DFT results

Formula; Space group; Method; Result; measured
Sr2Ag2ZrS5; #12; r2SCAN shifted to the HSE06 gap; "refractive index in the long-wavelength limit 2.61; electronic part of the relative permittivity (εel) 6.81; refractive index at 589 nm 2.90; optical anisotropy Δn in the long-wavelength limit 0.221; optical birefringence at 589 nm 0.406; direct absorption edge (α = 1 μm⁻¹) 1.98 eV"; -
Bi2Mo2O7(TeO3)2; #2; r2SCAN shifted to the HSE06 gap; "refractive index in the long-wavelength limit 2.30; electronic part of the relative permittivity (εel) 5.30; refractive index at 589 nm 2.40; optical anisotropy Δn in the long-wavelength limit 0.074; optical birefringence at 589 nm 0.085; reciprocal dispersive power 18"; -
C14H12CdO8S; #13; r2SCAN+rVV10 shifted to the HSE06 gap; "refractive index in the long-wavelength limit 1.78; electronic part of the relative permittivity (εel) 3.15; refractive index at 589 nm 1.82; optical anisotropy Δn in the long-wavelength limit 0.134; optical birefringence at 589 nm 0.145; reciprocal dispersive power 21"; -
RbCuPaTe3; Cmcm; r2SCAN+rVV10 shifted to the HSE06 gap; "refractive index in the long-wavelength limit 2.56; electronic part of the relative permittivity (εel) 6.55; refractive index at 589 nm 2.82; optical anisotropy Δn in the long-wavelength limit 0.268; optical birefringence at 589 nm 0.385; direct absorption edge (α = 1 μm⁻¹) 2.03 eV"; -
Ca2Y3NpN6; #12; r2SCAN shifted to the HSE06 gap; "refractive index in the long-wavelength limit 2.62; electronic part of the relative permittivity (εel) 6.87; refractive index at 589 nm 3.07; optical anisotropy Δn in the long-wavelength limit 0.060; optical birefringence at 589 nm 0.332; direct absorption edge (α = 1 μm⁻¹) 2.09 eV"; -
C10H8N6O7; #2; r2SCAN+rVV10 shifted to the HSE06 gap; "refractive index in the long-wavelength limit 1.91; electronic part of the relative permittivity (εel) 3.65; refractive index at 589 nm 2.04; optical anisotropy Δn in the long-wavelength limit 0.616; optical birefringence at 589 nm 0.783; reciprocal dispersive power 6.8"; -
KBa4B3N6; #229; r2SCAN shifted to the HSE06 gap; "refractive index in the long-wavelength limit 2.00; electronic part of the relative permittivity (εel) 4.02; refractive index at 589 nm 2.07; reciprocal dispersive power 20; direct absorption edge (α = 1 μm⁻¹) 3.67 eV; calculated optical absorption onset relative to Eg 0.59 eV"; -
KReH2Cl8; #2; r2SCAN+rVV10 shifted to the HSE06 gap; "refractive index in the long-wavelength limit 2.23; electronic part of the relative permittivity (εel) 4.98; refractive index at 589 nm 1.97; optical anisotropy Δn in the long-wavelength limit 0.750; optical birefringence at 589 nm 0.726; direct absorption edge (α = 1 μm⁻¹) 1.26 eV"; -
C7H12N4O3S; #4; r2SCAN+rVV10 shifted to the HSE06 gap; "refractive index in the long-wavelength limit 1.75; electronic part of the relative permittivity (εel) 3.06; refractive index at 589 nm 1.79; optical anisotropy Δn in the long-wavelength limit 0.200; optical birefringence at 589 nm 0.244; reciprocal dispersive power 23"; -
RbSrPuBr6; #163; r2SCAN+rVV10 shifted to the HSE06 gap; "refractive index in the long-wavelength limit 1.64; electronic part of the relative permittivity (εel) 2.70; refractive index at 589 nm 1.66; optical anisotropy Δn in the long-wavelength limit 0.018; optical birefringence at 589 nm 0.020; reciprocal dispersive power 45"; -
Cs2CaGeI6; #123; r2SCAN+rVV10 shifted to the HSE06 gap; "refractive index in the long-wavelength limit 2.32; electronic part of the relative permittivity (εel) 5.37; refractive index at 589 nm 2.64; optical anisotropy Δn in the long-wavelength limit 0.283; optical birefringence at 589 nm 0.553; direct absorption edge (α = 1 μm⁻¹) 1.61 eV"; -
Na3VO4·3H2O; #146; r2SCAN shifted to the HSE06 gap; "refractive index in the long-wavelength limit 1.68; electronic part of the relative permittivity (εel) 2.83; refractive index at 589 nm 1.71; optical anisotropy Δn in the long-wavelength limit 0.049; optical birefringence at 589 nm 0.052; reciprocal dispersive power 35"; -
K2Zn2(SO4)3; #198; r2SCAN shifted to the HSE06 gap; "refractive index in the long-wavelength limit 1.61; electronic part of the relative permittivity (εel) 2.60; refractive index at 589 nm 1.62; reciprocal dispersive power 81; direct absorption edge (α = 1 μm⁻¹) 7.79 eV; calculated optical absorption onset relative to Eg 0.94 eV"; refractive index = 1.592 (powder, at 589 nm, grain immersion)
GeV2O4F2; #62; r2SCAN+U shifted to the HSE06 gap; "refractive index in the long-wavelength limit 1.85; electronic part of the relative permittivity (εel) 3.42; refractive index at 589 nm 1.89; optical anisotropy Δn in the long-wavelength limit 0.025; optical birefringence at 589 nm 0.023; reciprocal dispersive power 26"; -
BiVO4; C2; r2SCAN shifted to the HSE06 gap; "refractive index in the long-wavelength limit 2.12; electronic part of the relative permittivity (εel) 4.51; refractive index at 589 nm 2.19; optical anisotropy Δn in the long-wavelength limit 0.197; optical birefringence at 589 nm 0.219; reciprocal dispersive power 23"; BiVO4 (phase not stated): refractive index = 2.45 (single crystal, at 670 nm, mean refractive index)
Fr2CuH3; #15; r2SCAN shifted to the HSE06 gap; "refractive index in the long-wavelength limit 1.91; electronic part of the relative permittivity (εel) 3.63; refractive index at 589 nm 2.03; optical anisotropy Δn in the long-wavelength limit 0.023; optical birefringence at 589 nm 0.030; direct absorption edge (α = 1 μm⁻¹) 2.58 eV"; -
KNaZrS3; C2/c; r2SCAN+rVV10 shifted to the HSE06 gap; "refractive index in the long-wavelength limit 2.17; electronic part of the relative permittivity (εel) 4.69; refractive index at 589 nm 2.31; optical anisotropy Δn in the long-wavelength limit 0.183; optical birefringence at 589 nm 0.227; reciprocal dispersive power 9.3"; -
Sn3(BF4)F5; #14; r2SCAN+rVV10 shifted to the HSE06 gap; "refractive index in the long-wavelength limit 1.72; electronic part of the relative permittivity (εel) 2.94; refractive index at 589 nm 1.75; optical anisotropy Δn in the long-wavelength limit 0.019; optical birefringence at 589 nm 0.022; reciprocal dispersive power 29"; -
LaZnAsO; #166; r2SCAN shifted to the HSE06 gap; "refractive index in the long-wavelength limit 2.89; electronic part of the relative permittivity (εel) 8.34; refractive index at 589 nm 3.29; optical anisotropy Δn in the long-wavelength limit 0.032; optical birefringence at 589 nm 0.002; direct absorption edge (α = 1 μm⁻¹) 2.24 eV"; -
SrGa2TiO6; #15; r2SCAN shifted to the HSE06 gap; "refractive index in the long-wavelength limit 1.82; electronic part of the relative permittivity (εel) 3.31; refractive index at 589 nm 1.85; optical anisotropy Δn in the long-wavelength limit 0.083; optical birefringence at 589 nm 0.087; reciprocal dispersive power 38"; -
K2CeSc2S6; #12; r2SCAN+rVV10 shifted to the HSE06 gap; "refractive index in the long-wavelength limit 2.26; electronic part of the relative permittivity (εel) 5.10; refractive index at 589 nm 2.42; optical anisotropy Δn in the long-wavelength limit 0.241; optical birefringence at 589 nm 0.345; direct absorption edge (α = 1 μm⁻¹) 2.82 eV"; -
Pb2US4; #55; r2SCAN+rVV10 shifted to the HSE06 gap; "refractive index in the long-wavelength limit 2.75; electronic part of the relative permittivity (εel) 7.57; refractive index at 589 nm 3.08; optical anisotropy Δn in the long-wavelength limit 0.167; optical birefringence at 589 nm 0.250; direct absorption edge (α = 1 μm⁻¹) 2.13 eV"; -
γ-CaCl2·4H2O; -; r2SCAN+rVV10 shifted to the HSE06 gap; "refractive index in the long-wavelength limit 1.52; electronic part of the relative permittivity (εel) 2.32; refractive index at 589 nm 1.53; optical anisotropy Δn in the long-wavelength limit 0.044; optical birefringence at 589 nm 0.045; reciprocal dispersive power 59"; -
CsEr3Se5; #62; r2SCAN+rVV10 shifted to the HSE06 gap; "refractive index in the long-wavelength limit 2.39; electronic part of the relative permittivity (εel) 5.70; refractive index at 589 nm 2.57; optical anisotropy Δn in the long-wavelength limit 0.076; optical birefringence at 589 nm 0.102; direct absorption edge (α = 1 μm⁻¹) 2.86 eV"; -